| crystal | symmetry | case | theory | cell volume per atom [Å3/atom] | measured |
|---|---|---|---|---|---|
| Eu2SF2 | P-3m1 | - | r²SCAN | 20 | - |
| CdHg₃Bi₄As₄ | P3m1 | - | r²SCAN | 28 | - |
| CaBiO₂I | Cmcm | - | r²SCAN | 22 | - |
| FePd8Cu2 | C2/m | - | MACE-MPA-0 (machine-learned potential) | 15 | - |
| KAlS4 | P-1 | - | r2SCAN+rVV10 | 25 | - |
| Rb₂Th(AsO₄)₂ | P2₁/c | - | r²SCAN | 16 | volume = 15.96 Å³/atom (293 K, diffraction) |
| CdVF₆ | P1̄ | - | r2SCAN+U | 14 | - |
| In₇GaAs₄Bi₄ | Pm | - | PBEsol | 32 | - |
| Ti₂VSi₂ | P4/mbm | - | r²SCAN | 14 | - |
| PtAl4Sn | P4/mmm | - | HSE06 | 20 | - |
| LiEuPSe4 | Ama2 | - | PBEsol | 24 | - |
| Au₂Ag₆Bi | Immm | 6 GPa | MACE-MPA-0 (machine-learned potential) | 18 | - |
| Zr₃S₂Se₄ | P3̄m1 | - | rVV10 | 25 | - |
| BaCaCrF7 | P2/c | - | r2SCAN+U | 14 | - |
| La₅Sc₄Au₄ | I4/m | - | r²SCAN | 27 | - |
| Hf2MoFe3 | R-3m | - | r²SCAN | 15 | - |